Crystal & Space group & System & Functional & Remark & Result & observed \\
\hline
Pd(111) on top of AlN(10$\bar{1}$0) & - & - & r2SCAN+rVV10 & - & interface spacing 2.14 Å & - \\
InGaZnO4 & P2/m & Li on Zn's site next to N on O's site, an ordered alloy & r2SCAN & - & trap level E$_{t}$ − E$_{v}$ (3+/-) 0.24 eV; trap level E$_{t}$ − E$_{v}$ (-/2-) 1.99 eV & - \\
Mn$_{2}$GeSe$_{4}$ olivine & - & at a temperature of 600 K & r2SCAN & - & percentage ratio of third-order to harmonic forces under classical thermal sampling 28; 4ph percentage of the scattering rate of heat-carrying modes 14; wave-like tunneling share of κ$_{L}$ in percent 33 & - \\
zircon-type ZrSiO$_{4}$ & - & point defect Zr$_\text{Si}$, growth conditions giving the lowest defect formation energy & r2SCAN with HSE06 band edges & - & E$_{form}$ at the VBM (q = 0) 2.97 eV; E$_{form}$ at the VBM (q = -2) 16.50 eV & - \\
Y4CoCu3 & Pmm2 & - & r2SCAN & - & occupation n_4d per Y atom 2.2; mean energy of the filled yttrium 4d states measured from the Fermi level -1.83 eV; occupation n_3d per Co atom 7.9; mean energy of the filled cobalt 3d states measured from the Fermi level -1.74 eV; occupation n_3d per Cu atom 9.7; mean energy of the filled copper 3d states measured from the Fermi level -3.38 eV & - \\
cubic HfZrFeRu & F$\bar{4}$3m, cubic & - & r2SCAN & - & ⟨V$_{Bader}$⟩(Hf) 13.8 Å3; ⟨V$_{Bader}$⟩(Zr) 13.3 Å3; ⟨V$_{Bader}$⟩(Fe) 16.6 Å3; ⟨V$_{Bader}$⟩(Ru) 22.4 Å3 & - \\
HgZn5Te6 & R3 & Sb substituting for Te (site 2 of 4), 1 in 12 & PBEsol+D3 & - & substitution energy 1.43 eV & - \\
hexagonal MgHfZn$_{4}$ & P6/mmm, hexagonal & - & r2SCAN & metallic, and in good metals electrons carry most of the heat & κ$_{e}$ (Wiedemann–Franz, 300 K) 66 W m⁻¹ K⁻¹; K/G 1.53; longitudinal wave velocity 4.46 km s⁻¹; S-wave velocity V$_{S}$ 2.64 km s⁻¹; mean sound velocity v$_{m}$ 2.92 km s⁻¹; θ$_{D}$ 342 K; minimum lattice contribution to the thermal conductivity 0.84 W m⁻¹ K⁻¹ & - \\
monoclinic barium bromate (Ba(BrO$_{3}$)$_{2}$) & C2/c, monoclinic & - & r2SCAN & - & zz component of the Ba electric-field-gradient tensor in its principal axis system 6.57 ×10²¹ V/m²; asymmetry parameter of the electric field gradient at Ba 0.72; unsigned quadrupole coupling constant (QCC) of Ba 37.5 MHz; position of the highest-frequency peak in the barium NQR spectrum 20.3 MHz; zz component of the Br electric-field-gradient tensor in its principal axis system -46.0 ×10²¹ V/m²; asymmetry parameter of the electric field gradient at Br 0.02 & - \\
P42/mnm RuO2(100) on Fm-3m Li2Te(111), fit 3 & - & - & r2SCAN+rVV10 & this method failed a lab check: work of separation & work of separation (WoS) 0.598 J/m^2 & - \\
tetragonal Pt$_{6}$AlGe & I$\bar{4}$2m, tetragonal & - & r2SCAN & - & interband contribution to ε$_{2}$ at 0.5 eV 28; interband contribution to ε$_{2}$ at 0.75 eV 35; interband contribution to ε$_{2}$ at 1 eV 37; interband contribution to ε$_{2}$ at 1.25 eV 33; interband contribution to ε$_{2}$ at 1.5 eV 29; interband contribution to ε$_{2}$ at 2 eV 30 & - \\
rhombohedral Ag$_{7}$TaO$_{6}$ & R3, rhombohedral & - & MACE-MPA-0+D3(BJ) (machine-learned potential) & - & minimum optical phonon frequency ω$_{min}$ at the Γ point (imaginary modes negative) 27.78 cm-1 & - \\
rhombohedral zirconium disulfide (ZrS$_{2}$) & R$\bar{3}$m, rhombohedral & +0.5% (0001) biaxial strain & PET-OMAD-S+D3(BJ) (machine-learned potential) & - & strain energy E$_{s}$ 0.484 meV per atom; mean in-plane normal stress in the tension-positive convention 0.754 GPa & - \\
Mg5SSeTe3 & R3m & +1.6% uniaxial strain along [0001] & r2SCAN & - & minimum optical phonon frequency ω$_{min}$ at the Γ point (imaginary modes negative) 29.88 cm-1; direction-averaged optical dielectric constant 4.669; directionally averaged long-wavelength refractive index 2.161; signed birefringence (n$_{ε}$ − n$_{ω}$) -0.004 & - \\
trigonal PdAg$_{2}$Cu$_{3}$Sn$_{6}$ & P3m1, trigonal & - & PET-OMat-S (machine-learned potential) & - & V/N 21.2 Å^3/atom & - \\
SrIn2Ga2 & I4/mmm & - & r2SCAN & - & resistivity–mean free path product along the worst axis 45.8 ×10⁻¹⁶ Ω m² & - \\
GaInO2 & R-3m & - & mBEEF & doubtful: it includes the strain energy of another functional's geometry & ΔH$_{f}$ -1.29 eV per atom & - \\
hexagonal Y$_{2}$Rh$_{3}$Zn & P6$_{3}$/mmc, hexagonal & - & r2SCAN & - & unsigned quadrupole coupling constant (QCC) of Zn 14.9 MHz; position of the highest-frequency peak in the zinc NQR spectrum 4.46 MHz & - \\
Sc2CrH6 & Fm-3m & (111) surface, 7.5 Å film & HSE06 & - & surface energy 1.05 J/m^2 & - \\
LiHgPuO5 & C2/c & - & r2SCAN & - & electron effective mass 4.30 m0 & - \\
CuAu12Al6 & R-3 & - & r2SCAN & - & interband contribution to ε$_{2}$ at 0.5 eV 156; interband contribution to ε$_{2}$ at 0.75 eV 86; interband contribution to ε$_{2}$ at 1 eV 51; interband contribution to ε$_{2}$ at 1.25 eV 37; interband contribution to ε$_{2}$ at 1.5 eV 28; interband contribution to ε$_{2}$ at 2 eV 20 & - \\
rhombohedral BaCu$_{2}$Si & R$\bar{3}$m, rhombohedral & (0001) surface, terminated by a half-occupied layer of Ba over Cu & r2SCAN & - & surface energy 0.78 J/m^2 & - \\
monoclinic PdSiSe$_{3}$ & C2/m, monoclinic & at a temperature of 300 K & r2SCAN+rVV10 & - & Λ$_{median}$ of heat-carrying phonons 41 nm; median group speed of heat-conducting phonon modes 2.1 km s⁻¹; median τ of heat-carrying phonons 18 ps & - \\
orthorhombic tantalum(V) nitride (Ta$_{3}$N$_{5}$) & Cmcm, orthorhombic & point defect Y$_\text{Ta}$, Wyck. 4c, x/a = 0, y/b = 0.2, z/c = 0.25 & r2SCAN with HSE06 band edges & further charges may be stable & trap level E$_{t}$ − E$_{v}$ (4+/3+) 0.19 eV; trap depth E$_{c}$ − E$_{t}$ (4+/3+) 2.05 eV & - \\
stibnite (antimony trisulfide) & - & positive charge carriers (holes) & HSE06 + SOC & - & thermoelectric power at 600 K and a carrier density of 1e+18 cm⁻³ 636 μV K⁻¹; thermoelectric power at 600 K and a carrier density of 1e+19 cm⁻³ 440 μV K⁻¹; thermoelectric power at 600 K and a carrier density of 1e+20 cm⁻³ 260 μV K⁻¹; thermoelectric power at 600 K and a carrier density of 1e+21 cm⁻³ 117 μV K⁻¹ & - \\
SeS & C2 & electrons & HSE06 + SOC & - & thermoelectric power at 600 K and a carrier density of 1e+18 cm⁻³ -700 μV K⁻¹; thermoelectric power at 600 K and a carrier density of 1e+19 cm⁻³ -502 μV K⁻¹; thermoelectric power at 600 K and a carrier density of 1e+20 cm⁻³ -306 μV K⁻¹; thermoelectric power at 600 K and a carrier density of 1e+21 cm⁻³ -130 μV K⁻¹ & - \\
rhombohedral Y$_{2}$MoRu$_{3}$ & R$\bar{3}$m, rhombohedral & ruthenium-99 Mössbauer spectra & r2SCAN & - & δ$_{IS}$ (Ru, rel. to Ru metal) 0.10 mm/s; e²qQ for Ru 0.40 mm/s; zz component of the Ru electric-field-gradient tensor in its principal axis system 5.18 ×10²¹ V/m²; asymmetry parameter of the electric field gradient at Ru 0.16 & - \\
calcite (calcium carbonate) & - & - & vdW-DF3-opt2 & - & second-order elastic constant C$_{33}$ 87.6 GPa; second-order elastic constant C$_{44}$ 35.7 GPa; second-order elastic constant C$_{66}$ 47.5 GPa & C33 = 79.6 GPa (calcite, single crystal), C44 = 34.2 GPa (calcite, single crystal, 298 K), C66 = 46 GPa (Brillouin scattering) \\
tetragonal Cs$_{2}$CaCdBi$_{2}$ & P$\bar{4}$m2, tetragonal & - & r2SCAN+rVV10 & - & K/G 2.15; longitudinal wave velocity 2.34 km s⁻¹; S-wave velocity V$_{S}$ 1.26 km s⁻¹; mean sound velocity v$_{m}$ 1.40 km s⁻¹; θ$_{D}$ 122 K; minimum lattice contribution to the thermal conductivity 0.23 W m⁻¹ K⁻¹ & - \\
tetragonal RhAgIn$_{2}$ & P4/mmm, tetragonal & - & r2SCAN & - & unscreened free-carrier plasma energy ħω_p 5.77 eV; lowest bare plasma energy over all polarisations 5.35 eV; energy of the lowest plasmon mode 11.68 eV; quasi-static Q$_{LSPR}$ (−ε$_{1}$/ε$_{2}$) at 633 nm 0.32; percentage of solar radiation absorbed by an opaque slab 37 %; fraction of daylight transmitted by a 10-nm-thick film 30 % & - \\
triclinic CeHf$_{7}$O$_{16}$ & P$\bar{1}$, triclinic & - & GW (G0W0@r2SCAN) & - & Z factor at the valence band edge 0.76; Z$_{CBM}$ 0.60 & - \\
tetragonal FeWO$_{4}$Cl & P4/nmm, tetragonal & - & r2SCAN + SOC & - & magneto-crystalline anisotropy energy E$_{MCA}$ -0.82 meV per magnetic atom & - \\